Computed values

Co3Cu5 in Pmm2; HSE; volume per atom 12.1 Å3/atom
Ba2CeSnO6 in Fm-3m; r²SCAN; volume per atom 15.8 Å3/atom
ordered Cd0.875Zn0.125Te in F-43m; r2SCAN+rVV10; volume per atom 33.7 Å3/atom
Ba11Fe6O8(AsO3)2(AsO4)6 in C2; r²SCAN; volume per atom 16.5 Å3/atom
CaCu4In in F-43m; GGA-PBEsol; volume per atom 15.1 Å3/atom
Ag2GeTe3 in Imm2; r2SCAN+rVV10; volume per atom 30.8 Å3/atom
chalcopyrite ZnGeAs2 in I-42d; PET-OMat-S (machine-learned potential); volume per atom 23.6 Å3/atom [expt.: volume = 22.40 Å³/atom (diffraction)]
ordered Rb1.5Li0.5CeS3 in C2/m; r2SCAN+rVV10; volume per atom 27.4 Å3/atom